DFT results

At the DFT (r2SCAN) level, BaEu2(PO4)2 (R-3m) shows a volume of 13.3 Å³ per atom. When C4H6O4 (P21/c) is measured, the volume is 8.58 Å³/atom (120 K, diffraction). According to r2SCAN+rVV10, C4H6O4 (P21/c) has a volume of 8.1 Å³ per atom. According to SCAN+rVV10, ZrTa2Ga4 (I4/mmm) has a volume of 16.6 Å³ per atom. At the DFT (r2SCAN) level, Pa5Se4S (R-3m) shows a volume of 23.6 Å³ per atom. At the DFT (r2SCAN) level, YScO2(O2) (P-1) shows a volume of 11.7 Å³ per atom. At the DFT (r2SCAN) level, La2RhAu3Ge4 (P-4m2) shows a volume of 20.5 Å³ per atom. According to DFT (r2SCAN), MgZn2Se3 (Cc) has a volume of 23.9 Å³ per atom. At the DFT (PBEsol) level, SrCuGaN (P4/nmm) shows a volume of 16.8 Å³ per atom. According to PET-MAD-S 1.6 (machine-learned potential), MoPd7 (I4/mmm) has a volume of 14.9 Å³ per atom. At the DFT (r2SCAN) level, Cr3NiP4 (Pm) shows a volume of 12.7 Å³ per atom. At the DFT (r2SCAN) level, B20 CoSi (P213) shows a volume of 10.5 Å³ per atom. When MoGe2 (Pnma) is measured, the volume is 15.65 Å³/atom (diffraction). At the r2SCAN+D3(BJ) level, beta-molybdenum digermanide (I4/mmm) shows a volume of 14.8 Å³ per atom. According to hybrid DFT (HSE06), BaAg2ZnSi (Imm2) has a volume of 23.1 Å³ per atom. At the HSE06+D3(BJ) level, Ti2Pt2S3Se5 (Pm) shows a volume of 19.4 Å³ per atom. According to r2SCAN+rVV10, BiIn2SbTe4 (P2/m) has a volume of 32.0 Å³ per atom. According to MS-PBEl, Mo2TiSi3 (Amm2) (+0.75% strain applied along the [010] axis) has a volume of 14.3 Å³ per atom. According to DFT (r2SCAN), Na6Cu3ZrTi2O12 (C2/m) has a volume of 11.0 Å³ per atom. According to rSCAN, NiAl2 (Fm-3m) has a volume of 14.8 Å³ per atom. According to DFT (r2SCAN), Ca2YZn4Ge4 (Immm) has a volume of 19.9 Å³ per atom. According to DFT (r2SCAN), Hf10Sn2Sb6O (C2) (spin-restricted) has a volume of 21.1 Å³ per atom. At the DFT (r2SCAN) level, Y2Ni4InSi3 (P-4m2) shows a volume of 15.7 Å³ per atom. According to DFT (r2SCAN), CaZr2Rh3 (P4/mmm) has a volume of 18.8 Å³ per atom. At the DFT (r2SCAN) level, the random-alloy phase of CaxSr1−xMoO4 (x = 0.35) (I41/a) shows a volume of 14.0 Å³ per atom. At the SevenNet-l3i5+D3(BJ) (machine-learned potential) level, CaSbSe2F (P4/nmm) shows a volume of 22.2 Å³ per atom.